Calculated properties

Task: estimate the r2SCAN+rVV10 result for SnCr$_4$Te$_8$ (R$\bar{3}$m).
Answer: E above hull 56 meV atom⁻¹, cohesive energy 3.30 eV/atom, density of states at the Fermi level 0.37 per eV per atom, bare Sommerfeld coefficient 11.2 mJ/(mol K²), density ρ 5.99 g/cm^3 and ΔE$_f$ with SOC -0.345 eV/atom

Task: estimate the r²SCAN result for V5Cr4Au (P4/mmm).
Answer: E above hull 67 meV atom⁻¹, cohesive energy 4.06 eV/atom, density of states at the Fermi level 0.81 per eV per atom, bare Sommerfeld coefficient 19.1 mJ/(mol K²), density ρ 8.16 g/cm^3 and ΔE$_f$ with SOC 0.006 eV/atom

Q: What does r²SCAN give for SnInPd$_4$Mn$_2$ (R$\bar{3}$m)?
A: The E above hull is 0.0 meV atom⁻¹, the cohesive energy is 4.11 eV/atom, the density of states at the Fermi level is 0.37 per eV per atom, the bare Sommerfeld coefficient is 6.96 mJ/(mol K²), the density ρ is 9.82 g/cm^3 and the ΔE$_f$ with SOC is -0.545 eV/atom.

Task: estimate the PBEsol+DMFT result for a Sn$_3$NiRh$_2$La$_3$(10$\bar{1}$0) slab (P$\bar{6}$2m) (19.4 Å thick layer).
Answer: electronic heat capacity coefficient 15.309 mJ/(mol K²)

Task: estimate the r2SCAN+rVV10 result for KCuTeSe3 (P21/m).
Answer: E above hull 46 meV atom⁻¹, cohesive energy 3.06 eV/atom, density of states at the Fermi level 0.15 per eV per atom, bare Sommerfeld coefficient 2.10 mJ/(mol K²), density ρ 4.87 g/cm^3 and ΔE$_f$ with SOC -0.443 eV/atom

Q: What does r²SCAN give for Ca4AgGa (P4/mmm)?
A: The E above hull is 52 meV atom⁻¹, the cohesive energy is 2.61 eV/atom, the density of states at the Fermi level is 0.83 per eV per atom, the bare Sommerfeld coefficient is 11.82 mJ/(mol K²) and the density ρ is 3.06 g/cm^3.

Task: estimate the r²SCAN result for SrCaCu4 (Immm).
Answer: E above hull 57 meV atom⁻¹, cohesive energy 3.29 eV/atom, density of states at the Fermi level 0.38 per eV per atom, bare Sommerfeld coefficient 5.34 mJ/(mol K²) and density ρ 5.11 g/cm^3

Q: What does PET-OMAD-S (machine-learned potential) give for BiAlCdTe (R3m)?
A: The S(298.15 K) is 172.16 J/(mol K).

Task: estimate the r²SCAN result for AuRuY$_2$C (P4/mmm).
Answer: E above hull 0.0 meV atom⁻¹, cohesive energy 5.75 eV/atom, density of states at the Fermi level 0.45 per eV per atom, bare Sommerfeld coefficient 5.25 mJ/(mol K²), density ρ 8.48 g/cm^3 and ΔE$_f$ with SOC -0.643 eV/atom

Q: What does r²SCAN give for ScAgS$_2$ (P$\bar{3}$m1)?
A: The isochoric heat capacity C$_V$ at T = 50 K is 30.0 J/(mol K), the isochoric heat capacity C$_V$ at T = 100 K is 58.8 J/(mol K), the isochoric heat capacity C$_V$ at T = 200 K is 84.8 J/(mol K), the isochoric heat capacity C$_V$ at T = 298 K is 92.4 J/(mol K), the isochoric heat capacity C$_V$ at T = 600 K is 98.0 J/(mol K) and the isochoric heat capacity C$_V$ at T = 1000 K is 99.2 J/(mol K).

Q: What does PBEsol+DMFT give for NiLaCa$_2$Sr (P4/mmm) (-1.5% biaxial strain parallel to (100))?
A: The electronic heat capacity coefficient is 7.335 mJ/(mol K²).

Task: estimate the r2SCAN+rVV10 result for NbS$_4$ (C2/c).
Answer: lattice vibrational entropy at 50 K 14.0 J/(mol K), lattice vibrational entropy at 100 K 39.0 J/(mol K), lattice vibrational entropy at 200 K 89.0 J/(mol K), lattice vibrational entropy at 298 K 129.0 J/(mol K), lattice vibrational entropy at 600 K 209.0 J/(mol K) and lattice vibrational entropy at 1000 K 271.0 J/(mol K)

Q: What does PBEsol+DMFT give for RuB (P$\bar{6}$m2)?
A: The electronic heat capacity coefficient is 1.380 mJ/(mol K²).

Task: estimate the r²SCAN result for Ba3Ag3Al (C2/m).
Answer: E above hull 39 meV atom⁻¹, cohesive energy 2.86 eV/atom, density of states at the Fermi level 0.66 per eV per atom, bare Sommerfeld coefficient 10.85 mJ/(mol K²) and density ρ 5.42 g/cm^3

Task: estimate the r²SCAN result for RuTi$_3$ (Immm).
Answer: E above hull 3 meV atom⁻¹, cohesive energy 5.52 eV/atom, density of states at the Fermi level 1.02 per eV per atom, bare Sommerfeld coefficient 9.60 mJ/(mol K²) and density ρ 6.48 g/cm^3

Q: What does PBEsol+DMFT give for Ni$_4$PdPt (F$\bar{4}$3m) (using the MnPdNi$_4$ cell parameters)?
A: The electronic heat capacity coefficient is 126.36 mJ/(mol K²).

Q: What does PBEsol+DMFT give for Ti$_2$WTaC$_4$ (C2/m)?
A: The electronic heat capacity coefficient is 6.752 mJ/(mol K²).

Q: What does PBEsol+DMFT give for VHf$_2$S$_6$ (R$\bar{3}$)?
A: The electronic heat capacity coefficient is 42.597 mJ/(mol K²).

Q: What does r²SCAN give for AgCaF$_4$ (I4/mcm)?
A: The isochoric heat capacity C$_V$ at T = 50 K is 25.8 J/(mol K), the isochoric heat capacity C$_V$ at T = 100 K is 68.4 J/(mol K), the isochoric heat capacity C$_V$ at T = 200 K is 115.2 J/(mol K), the isochoric heat capacity C$_V$ at T = 298 K is 131.4 J/(mol K), the isochoric heat capacity C$_V$ at T = 600 K is 144.6 J/(mol K) and the isochoric heat capacity C$_V$ at T = 1000 K is 147.6 J/(mol K).

Task: estimate the r²SCAN result for Pd$_2$KF$_5$ (Pnma).
Answer: isochoric heat capacity C$_V$ at T = 50 K 51.2 J/(mol K), isochoric heat capacity C$_V$ at T = 100 K 101.6 J/(mol K), isochoric heat capacity C$_V$ at T = 200 K 153.6 J/(mol K), isochoric heat capacity C$_V$ at T = 298 K 174.4 J/(mol K), isochoric heat capacity C$_V$ at T = 600 K 192.8 J/(mol K) and isochoric heat capacity C$_V$ at T = 1000 K 196.8 J/(mol K)

Q: What does PBEsol+DMFT give for 3R-NbS$_2$ (P = 4 GPa)?
A: The electronic heat capacity coefficient is 7.095 mJ/(mol K²).
Experiment gives NbS2 (P63/mmc) a Sommerfeld coefficient of 18.39 mJ/(mol K²) (below 10 K, from the heat capacity, on a polycrystal).

Q: What does PBEsol+DMFT give for SnZnMn$_6$ (P$\bar{6}$m2) (using the Mn$_6$ZnGe cell parameters)?
A: The electronic heat capacity coefficient is 141.60 mJ/(mol K²).

Q: What does r²SCAN give for Ga$_{12}$Pt$_7$Y$_2$ (P$\bar{6}$)?
A: The E above hull is 33 meV atom⁻¹, the cohesive energy is 4.69 eV/atom, the density of states at the Fermi level is 0.20 per eV per atom, the bare Sommerfeld coefficient is 9.7 mJ/(mol K²), the density ρ is 11.14 g/cm^3 and the ΔE$_f$ with SOC is -0.760 eV/atom.

Task: estimate the r2SCAN+U result for Eu3Mn2AmO8 (Amm2).
Answer: density of states at the Fermi level 0.82 per eV per atom, bare Sommerfeld coefficient 27.0 mJ/(mol K²) and density ρ 8.57 g/cm^3

Task: estimate the r2SCAN, quasi-harmonic to first order, at constant pressure, with the electrons' part, if any result for In$_2$Y (I4$_1$/amd).
Answer: r2SCAN isobaric heat capacity at 300 K 76.2 J/(mol K)

Q: What does PET-OMAD-S (machine-learned potential) give for Cu$_2$MoMg (P4/mmm)?
A: The lowest zone-center optical phonon frequency (negative if imaginary) is 135.9 cm-1, the coefficient of linear expansion at 300 K averaged over the three principal axes is 13.53 ×10⁻⁶ K⁻¹, the Grüneisen coefficient at a temperature of 300 K is 1.941, the isobaric heat capacity C$_p$ at T = 300 K is 95.24 J/(mol K) and the S(298.15 K) is 126.80 J/(mol K).

Q: What does r²SCAN give for Mo$_6$ScS$_8$ (R$\bar{3}$)?
A: The E above hull is 29 meV atom⁻¹, the cohesive energy is 5.08 eV/atom, the density of states at the Fermi level is 0.32 per eV per atom, the bare Sommerfeld coefficient is 11.4 mJ/(mol K²) and the density ρ is 5.47 g/cm^3.

Task: estimate the r²SCAN result for Ag2AuZn6 (C2/m).
Answer: E above hull 84 meV atom⁻¹, cohesive energy 2.02 eV/atom, density of states at the Fermi level 0.29 per eV per atom, bare Sommerfeld coefficient 6.03 mJ/(mol K²), density ρ 9.11 g/cm^3 and ΔE$_f$ with SOC -0.028 eV/atom

Task: estimate the r²SCAN result for AgCa$_2$Si$_3$ (Fddd).
Answer: E above hull 0.0 meV atom⁻¹, cohesive energy 4.02 eV/atom, density of states at the Fermi level 0.17 per eV per atom, bare Sommerfeld coefficient 2.40 mJ/(mol K²) and density ρ 3.51 g/cm^3

Q: What does r2SCAN+rVV10 give for Am$_2$TlCl$_6$ (P$\bar{3}$1m)?
A: The E above hull is 74 meV atom⁻¹, the cohesive energy is 3.91 eV/atom, the density of states at the Fermi level is 0.64 per eV per atom, the bare Sommerfeld coefficient is 13.50 mJ/(mol K²), the density ρ is 5.07 g/cm^3 and the ΔE$_f$ with SOC is -2.164 eV/atom.

Task: estimate the r²SCAN result for Al$_2$CoSc$_8$ (Immm).
Answer: E above hull 45 meV atom⁻¹, cohesive energy 4.24 eV/atom, density of states at the Fermi level 0.78 per eV per atom, bare Sommerfeld coefficient 20.1 mJ/(mol K²) and density ρ 3.38 g/cm^3

Q: What does r2SCAN+rVV10 give for amorphous Hf35Ti35Zr30 oxide (remark: a learned potential made the glass)?
A: The phonon entropy at 300 K is 2.25 k_B per atom and the zero-point energy is 70.7 meV atom⁻¹.